First-principles data

When DyIrGe2 in Immm is calculated with r2SCAN, the cell volume per atom is 18.8 Å³ per atom.

When Mg14VZn in No. 38 is calculated with r2SCAN, the cell volume per atom is 21.3 Å³ per atom.

When Ni12PtGa3 in P4/mmm is calculated with r2SCAN, the cell volume per atom is 11.3 Å³ per atom.

We ran r2SCAN on Y4SbS2 in No. 63 and found that its cell volume per atom is 24.8 Å³ per atom.

We ran r2SCAN on Mg8Pd2Au in No. 71 and found that its cell volume per atom is 18.7 Å³ per atom.

When Ta5MoC4 in No. 99 is calculated with r2SCAN, the cell volume per atom is 12.4 Å³ per atom.

When hafnium germanate (HfGeO4) in No. 141 is calculated with LDA, the cell volume per atom is 11.3 Å³ per atom. As measured, HfGeO4 (I41/a) has a volume of 10.34 Å³/atom (diffraction).

When Na2TlCrF8 in Cmmm is calculated with r²SCAN+U, the cell volume per atom is 13.8 Å³ per atom.